Iron (Fe)'s ionization potential is 762 kJ/mol. What is the ionization potential of lithium (Li)? It is 520 kJ/mol.